| Compound | Symmetry | Case | measured | Theory | Average volume per atom [Å³ per atom] |
|---|---|---|---|---|---|
| Cu$_{2}$AlBS$_{4}$ | I$\bar{4}$2m | - | - | hybrid DFT (HSE06) | 16.3 |
| zinc-blende AlAs | F-43m | -0.8% uniaxial strain along [001] | unstrained AlAs (F-43m): volume = 22.67 Å³/atom (diffraction) | revPBE | 23.7 |
| NaHF$_{2}$ | R$\bar{3}$m | - | volume = 11.98 Å³/atom (diffraction) | DFT-PBEsol | 11.9 |
| LiOs$_{2}$Be$_{7}$Si$_{2}$ | R3m | - | - | DFT (r2SCAN) | 9.5 |
| Li2O | Fm-3m | at 9 GPa | Li2O (Fm-3m) at ambient pressure: volume = 8.18 Å³/atom (diffraction) | PET-MAD-S 1.6 (machine-learned potential) | 7.3 |
| Si$_{2}$P$_{4}$O$_{3}$F$_{2}$ | P$\bar{1}$ | - | - | r2SCAN+rVV10 | 17.1 |
| AgCuSi | P6$_{3}$/mmc | - | - | DFT-PBEsol | 14.3 |
| LiCoF$_{4}$ | P2$_{1}$2$_{1}$2 | - | LiCoF4 (P21/c): volume = 10.61 Å³/atom (diffraction) | r2SCAN+U | 10.4 |
| Ti3Mo3Al2C4 | P3m1 | at 2.5 GPa | - | DFT-PBEsol | 12.0 |
| SbN$_{2}$S$_{2}$Cl$_{5}$ | C2/m | - | - | r2SCAN+D4 | 29.3 |
| Ca$_{4}$HF$_{7}$ | Pm | - | - | DFT (r2SCAN) | 12.3 |
| La$_{3}$Cd$_{2}$Hg | P$\bar{3}$m1 | - | - | PET-MAD-S 1.6 (machine-learned potential) | 29.9 |
| NiCuAl | Imm2 | - | - | DFT-PBEsol | 11.7 |
| Cu$_{2}$ZnGeSe$_{4}$ | P$\bar{4}$2c | - | Cu2ZnGeSe4 (I-42m): volume = 21.73 Å³/atom (diffraction) | DFT (r2SCAN) | 21.8 |
| NbBr5 | C2/m | - | NbBr5 (P-1): volume = 30.28 Å³/atom (215 K, diffraction) | r2SCAN+D4 | 32.2 |
| CdO | F$\bar{4}$3m | - | CdO (Fm-3m): volume = 12.94 Å³/atom (diffraction) | DFT (LDA) | 15.8 |